- tetragonal ScZrGa6 in P4/mmm: r²SCAN mean atomic volume 17.0 A^3/atom
- Dy5Mg24 in I-43m: r²SCAN mean atomic volume 24.4 A^3/atom
- monoclinic La8PtAg2 in C2/m: r²SCAN mean atomic volume 31.2 A^3/atom
- Ca2AlCrF10 in P-1: PBEsol mean atomic volume 13.5 A^3/atom
- tetragonal TaPt2 in I4/mmm: optB86b-vdW mean atomic volume 16.2 A^3/atom [observed: TaPt2 (Cmcm): volume = 15.90 Å³/atom (diffraction)]
- C10H18AuClCuN4O4 in C2221: r²SCAN+rVV10 mean atomic volume 9.9 A^3/atom
- tetragonal La2Pd2PBiO2 in P4mm, under 5 GPa: PET-OMAD-S (machine-learned potential) mean atomic volume 17.9 A^3/atom
- monoclinic C24H28N2O4 in C2/c, under 1 GPa: r²SCAN+rVV10 mean atomic volume 8.3 A^3/atom [observed: C24H28N2O4 (C2/c) at ambient pressure: volume = 9.47 Å³/atom (173 K, diffraction)]